DFT results

When undoped CuSiO3 (dehydrated dioptase, R-3) is measured, the band gap is 3.52 eV (powder, 300 K, UV-VIS reflectance). With HSE06+D3(BJ), we obtain for chlorine substituting for oxygen (2-fold site) in CuSiO3 (space group Pmma) (site fraction 1/18) (remark: not the ground state) a calculated widest gap near the Fermi level of 2.993 eV, a calculated gap between filled and empty levels of 0.057 eV, a net spin moment of the cell of 5 μB and a largest spin moment on one atom of 0.756 μB.